r²SCAN predicts that monoclinic FrTlPb [Cm] has a Fermi-level density of states of 0.40 per eV per atom.
Experimentally, Rb2PuCl5 (Pnma) has a volume of 29.81 Å³/atom (diffraction). r2SCAN+rVV10 predicts that Rb2PuCl5 [Pnma] has a cell volume per atom of 29 A^3/atom.
r²SCAN predicts that Ba2PdAu4Ge3 [P-4m2] has a R(450 nm) of 55 %, a R(550 nm) of 55 %, a R(633 nm) of 48 % and a R(650 nm) of 46 %.
SevenNet-0 (machine-learned potential) predicts that rhombohedral CdIn4P4Se [R3m] (+2.4% [1-100]/[11-20] shear strain) has a lowest zone-centre optic mode frequency (negative when imaginary) of 28.69 1/cm.
r²SCAN gives a (111)-oriented surface of cubic Ti6Ga2O [Fm-3m] an E_surf of 1.9 J/m^2.
GGA-PBEsol gives a neutral N vacancy in HfZrSnN [P-6m2] (32-atom cell, from the pure elements) (remark: doubtful) a ΔEf of 3.8 eV.
r²SCAN gives orthorhombic VW6Mo [Cmmm] a shear modulus G of 144 GPa, a Young's modulus of elasticity of 371 GPa, a Poisson's ratio of 0.29, a theoretical density of 16.7 g/cm^3, an inverse volume compressibility of 300 GPa and a universal anisotropy factor AU of 0.07.
r²SCAN predicts that orthorhombic Nb2RhAu2 [Immm] has a dNN(Nb–Nb) of 2.71 Å, a nearest-neighbour Nb–Rh distance of 2.82 Å and a nearest-neighbour Rh–Au distance of 2.84 Å.
the study of a defect (r2SCAN, against HSE06's band edges) predicts that a Zn interstitial in rhombohedral Sr4HfO6 [R-3c] has a mid-gap defect formation energy in the most favourable chemical-potential limit of 2.71 eV and an interstitial formation energy at mid-gap (elemental reference) of 2.68 eV.
r²SCAN predicts that orthorhombic BaYPt10 [Pmmm] has a resistivity–mean free path product along the worst axis of 16.2 ×10⁻¹⁶ Ω m².
r²SCAN gives a (031)-oriented surface of orthorhombic Pt3Si [Pnma] an E_surf of 1.6 J/m^2.
r2SCAN+U+rVV10 gives tetragonal CuNOF4 [I4cm] a cell volume per atom of 13 A^3/atom.
r2SCAN+rVV10 gives trigonal Mn3RuGaSb5 [P3m1] a theoretical density of 7.09 g/cm^3, an energy above the lowest-energy combination of other phases of 54 meV atom⁻¹, an energy of cohesion of 3.62 eV/atom and an electronic density of states at the Fermi level N(EF) of 0.33 per eV per atom.
r²SCAN gives Cu6ZnSi [P-6m2] an absorptive part of the interband relative permittivity at 0.5 eV of 67, an absorptive part of the interband relative permittivity at 0.75 eV of 77, an absorptive part of the interband relative permittivity at 1 eV of 54, an absorptive part of the interband relative permittivity at 1.25 eV of 23, an absorptive part of the interband relative permittivity at 1.5 eV of 12 and an absorptive part of the interband relative permittivity at 2 eV of 7.4.
HSE predicts that MoCr4Al [F-43m] (+1.5% uniaxial strain along [110], other dimensions held) has a computed band-gap energy of 0.0 eV.
HSE gives a (011)-oriented surface of Zn2SiO4 phase III (top layer O, then Zn, O and ZnO, from the bulk band edges) a valence band maximum below the vacuum level of 8.4 eV.
r²SCAN gives a (11-20)-oriented surface of hexagonal HoScRe3Os [P6_3mc] a workfunction of 4.0 eV.
r²SCAN gives tetragonal MgTa3Ru4 [I4/mmm] a ΔEf of -0.5 eV/atom.
r2SCAN+rVV10 with HSE06 band edges gives a Pb atom occupying a Bi lattice site in tetradymite Bi2Te2S a (0/-1) defect level above the top of the valence band of 0.00 eV and a (0/-1) defect level below the bottom of the conduction band of 0.78 eV.
r²SCAN predicts that Sc3Co2NiSn3 [P-62m] has an unscreened Drude plasma energy of 2.34 eV, a smallest principal Drude plasma energy ħω_p of 1.76 eV, a ħω of the lowest plasmon of 15.23 eV, an absorptance averaged over the solar spectrum in the opaque limit of 48 %, a visible transmittance T_vis at a film thickness of 10 nm of 19 % and a hyperbolic spectral bandwidth Δ(ħω) of 0.00 eV.
r2SCAN+rVV10 gives orthorhombic SrCaMgSbAs [Cmc2_1] a nearest-neighbour Mg–As distance of 2.75 Å, a nearest-neighbour Mg–Sb distance of 2.78 Å, a nearest-neighbour Ca–Sb distance of 3.17 Å and a nearest-neighbour Sr–As distance of 3.18 Å.
r2SCAN+rVV10 with HSE06 band edges predicts that the Fm-3m KCl (100)/F-43m CdTe (100) interface, lattice match 2 has a valence band offset Ev(KCl) − Ev(CdTe) of -3.15 eV and a conduction band offset Ec(KCl) − Ec(CdTe) of 2.15 eV.
r2SCAN+rVV10 predicts that tetragonal BaMgBiSb [I4/mmm] has an ε′(633 nm) of 7.8 and an imaginary part of the dielectric constant at a wavelength of 633 nm of 3.1.
GGA-PBEsol predicts that a neutral W-on-Ta antisite in TaW4 [I4/m] (25-atom cell, Ta-rich) has a ΔEf of 0.4 eV.
HSE gives a Si atom occupying a Hf lattice site in ordered Hf0.5Zr0.5O2 [Pc] (ordered alloy) (remark: some electrons of Si_Hf(-2) may be the host's own) a (-1/-2) defect level above the top of the valence band of 4.96 eV and a (-1/-2) defect level below the bottom of the conduction band of 0.62 eV.
r2SCAN + SOC gives Ca2CrNi3P4 [P-4m2] a spin magnetisation of 0.21 T.
rigid-ion Morse (force field) predicts that rhombohedral ordered ZnSn0.5Ge0.5O3 [R3] (remark: without LO-TO splitting) has a maximum zone-center phonon frequency (no LO-TO splitting) of 842 1/cm.
r²SCAN gives monoclinic KLa5V2O13 [C2/m] a computed smallest direct gap of 3.28 eV.
r2SCAN+U predicts that monoclinic Ba4Y2Cu6NiO15 [Cm] has a magnetic moment per atom of 0.0 Bohr magnetons per atom.
r²SCAN predicts that rhombohedral Fe3Ir4Si [R-3m] has a theoretical density of 15.06 g/cm^3, an energy of cohesion of 6.08 eV/atom and an electronic density of states at the Fermi level N(EF) of 0.67 per eV per atom.
r2SCAN+U shifted to the HSE06 gap predicts that In2UBr6 [P21/c] has a real part of the refractive index for E ∥ b at 589 nm of 2.08.
GGA-PBEsol gives Ti6PtPd [Pm-3] a ΔEf of -0.5 eV/atom.